Simulation summary

Formula, Symmetry, Case, Functional, Remark, Result, measured
LaCo4Ge4, I4/m, -, DFT (r2SCAN), -, orbital-resolved DOS at EF for La 5d (eV⁻¹ per La atom) 0.49; orbital-resolved DOS at EF for La 4f (eV⁻¹ per La atom) 0.14; orbital-resolved DOS at EF for Co 3d (eV⁻¹ per Co atom) 0.65; orbital-resolved DOS at EF for Ge 4s (eV⁻¹ per Ge atom) 0.067; orbital-resolved DOS at EF for Ge 4p (eV⁻¹ per Ge atom) 0.29, -
MgP2O6, C2/c, interstitial Mg, r2SCAN with HSE06 band edges, further charges may be stable, "no-phonon line energy for hole trapping by the defect in charge state 0 3.91 eV; relaxation energy for hole capture in charge state 0 1.62 eV; average phonon energy for hole capture in charge state 0 73 meV; HR factor S, lower limit (h⁺ capture, charge state 0) 22.3; classical activation energy for non-radiative capture of a hole by the defect with charge 0 0.81 eV; luminescence band maximum for radiative capture of a hole by the defect with charge 0 2.29 eV", -
LiRhS2, "P-3m1, #164", +3% shear deformation between [0001] and [1-100], DFT (PBEsol), doubtful, ⟨ε∞⟩ 14.65; mean long-wavelength refractive index 3.828, -
Fe3Si2Y, "P6/mmm, #191", -, DFT (r2SCAN), -, magnetic moment 0.00 Bohr magnetons per atom, -
Ba3O8Tc2, "R-3m, #166", -, DFT (r2SCAN), -, magnetic moment 0.00 Bohr magnetons per atom, -
CaAl2SiO6, P2/c, -, DFT (r2SCAN), -, average Bader volume per Ca atom 11.3 Å³; average Bader volume per Al atom 3.4 Å³; average Bader volume per Si atom 2.7 Å³; average Bader volume per O atom 14.1 Å³, -
GaAlP2, I-42d, -, DFT (r2SCAN), -, αh 0.304; h⁺ polaron binding energy 16 meV; effective LO phonon energy ħω_LO 54 meV, -
Cu4Si2Sn2Y3, "Immm, #71", -, DFT (r2SCAN), "metallic, and in good metals electrons carry most of the heat", "B/G 1.50; longitudinal sound velocity 5.38 km/s; speed of sound (transverse waves) 3.19 km/s; mean sound velocity vm 3.54 km/s; Debye temperature TD 397 K; κL,min 0.93 W/(m K)", -
CuPtZnZr, "F-43m, #216", -, DFT (r2SCAN), -, plasma energy 4.73 eV; RMS Fermi velocity 4.76 ×10⁵ m/s; resistivity–mean free path product (ρλ) 10.8 ×10⁻¹⁶ Ω m², -
Fe2Rb3Se4, "Pnma, #62", -, r2SCAN+rVV10, -, volume per atom 29.8 Å³/atom, "volume 30.38 Å³/atom (294 K, diffraction)"
Ga5V2, "P4/mbm, #127", -, DFT (r2SCAN), -, maximum local magnetic moment 1.74 μB; volume magnetization μ0M 0.00 T; Fermi-level spin polarization magnitude 0.00 %; ferromagnetic stabilization energy relative to the lowest competing magnetic order -125 meV per magnetic atom, -
BaGeInRh, "P4/nmm, #129", -, DFT (r2SCAN), -, imaginary part of the dielectric constant due to interband transitions at 3 eV 7.6; imaginary part of the dielectric constant due to interband transitions at 5 eV 5.5, -
AlGaNP, "P-4m2, #115", -, PET-OMAD-S (machine-learned potential), -, E_f -0.53 eV/atom, -
cubic ScPtSb(110)/orthorhombic perovskite yttrium scandate (100), -, -, r2SCAN+rVV10, -, W_sep 1.46 J m⁻²; minimum distance across the interface d_min 1.88 angstrom; interfacial dipole 0.99 eV, -
C7H2AgI3O2, P21/c, -, r2SCAN+rVV10, -, band gap pressure coefficient -48.6 meV/GPa; theoretical band-gap deformation potential dE_g/d ln V 0.68 eV; theoretical volume deformation potential of the minimum direct band gap 1.78 eV; bulk modulus −V(∂P/∂V) 14.0 GPa, -
amorphous (Ta2O5)0.562(SiO2)0.438, -, -, r2SCAN+rVV10, a learned potential made the glass, harmonic specific heat at 100 K 0.140 J/(g K); harmonic specific heat at 150 K 0.206 J/(g K); harmonic specific heat at 200 K 0.259 J/(g K); harmonic specific heat at 250 K 0.300 J/(g K); harmonic specific heat at room temperature 0.332 J/(g K); harmonic specific heat at 400 K 0.377 J/(g K), -
BeF4LiNa, "I-4, #82", -, DFT (r2SCAN), -, low-frequency dielectric constant 5.5, -
zinc-blende ZnS, "F-43m, #216", Ag_Zn-Na_Zn associate, hybrid DFT (HSE06), shallow levels aren't counted, minimum stable charge -2 e, -
BiCdNpO6, "P-31c, #163", -, DFT (r2SCAN), -, average Bader volume per Bi atom 18.0 Å³; average Bader volume per Cd atom 14.7 Å³; average Bader volume per Np atom 13.2 Å³; average Bader volume per O atom 14.7 Å³, -
Fe3Hf4Mn, "P4/mmm, #123", -, DFT (r2SCAN), -, magnetic moment 0.17 Bohr magnetons per atom, -
paraelectric barium aluminate, -, "V_Ba⁰ defect, Ba-rich chemical potentials", DFT (r2SCAN), -, defect formation energy 10.40 eV, -
MgPoO3, Pnma, -, DFT (r2SCAN), -, average Bader charge of Mg 1.76 e; average Bader charge of Po 2.36 e; average Bader charge of O -1.37 e, -
AgO8P2Ru, "C2/m, #12", temperature: 300 K, DFT (r2SCAN), -, ω at 50% κph accumulation (100 nm grains) 109 cm^-1; ω at 90% κph accumulation (100 nm grains) 276 cm^-1, -
CoGa3GeY, "I4mm, #107", -, DFT (r2SCAN), -, average Bader charge of Y 1.62 e; average Bader charge of Co -0.68 e; average Bader charge of Ga 0.00 e; average Bader charge of Ge -0.94 e, -